r²SCAN predicts that K2TeO4 (Fddd) has an electron density of states mass of 0.65 m_e, an effective density of conduction states at 300 K of 1.3e+19 per cm³, a distance to the next conduction band of 1.17 eV, a hole mass of 9.2 m_e, a hole density of states mass of 13 m_e and an effective density of valence states at 300 K of 1.1e+21 per cm³.
r²SCAN+SOC gives RbHgAlF6 (P312) a valence spin splitting of 16 meV and a conduction spin splitting of 0.00 meV.
HSE predicts that a Te-on-Cd antisite defect (Te_Cd) in ordered CdTe0.2S0.8 (I-4m2) (Wyckoff position 2a (0, 0, 0)) (remark: further charges may be stable) has a transition level above valence band (+1/0) of 0.31 eV and a transition level below conduction band (+1/0) of 1.07 eV.
PBEsol+DMFT at 600 K with a fixed double counting, paramagnetic gives Fe7SnN2 (P4/mmm) a paramagnet's gap by DMFT of 0.0 eV, a largest instantaneous local moment along one axis by DMFT of 2.92 μB and a paramagnet's largest lasting local moment along one axis by DMFT of 2.75 μB.
HSE predicts that Ag3BiTe4 (I4/mmm) has a density of states within about 0.2 eV of the Fermi level of 0.491 states/eV per atom.
HSE predicts that NaMn3I8 (R-3m) has a calculated band gap of 0.0 eV.
MN15-L predicts that Li4CdN2 (C2/m) (+1.2% biaxial strain in the (0001) plane) has an onset of strong absorption (10 per μm) of 2.173 eV, a reflectance at 589 nm of 29.34 %, a refractive index at 589 nm of 3.314, a refractive index at 193 nm of 1.369 and an extinction coefficient at 193 nm of 1.128.
As measured, Te3Cl2 (P21/c) has a volume of 30.26 Å³/atom (diffraction). r²SCAN+rVV10 predicts that Te3Cl2 (P2_1/c) has a volume of 31 Å³ per atom.
r²SCAN predicts that TaPt2Zn (P4/mmm) (remark: metallic, and in good metals electrons carry most of the heat) has a bulk over shear modulus of 2.26, a longitudinal sound speed of 4.49 km/s, a transverse sound speed of 2.37 km/s, a mean sound speed of 2.65 km/s, a Debye temperature of 318 K and a minimum lattice thermal conductivity of 0.84 W/(m K).
Experiment gives K2Ag2GeSe4 (orthorhombic) a band gap of 2.0 eV. HSE predicts that K2Ag2GeSe4 (Fddd) has a calculated band gap of 2.0 eV.
r²SCAN gives ordered In0.5Al0.5Te (C2/m) (remark: without LO-TO splitting) a highest zone-center phonon frequency of 355 cm⁻¹.
r²SCAN+rVV10 gives the (110) surface plane of NbMo2O8 (C2/m) a surface energy of 0.6 J/m².